## LuB6 (cubic, CsCl type, Pm-3m, 7 atoms per cell)
Experimental results
unit-cell volume: 69.43 Å³

## CeOs4As12 (Im-3, Z = 2, single crystal, 295 K, single-crystal X-ray diffraction)
Experimental results
unit-cell volume: 618.3 Å³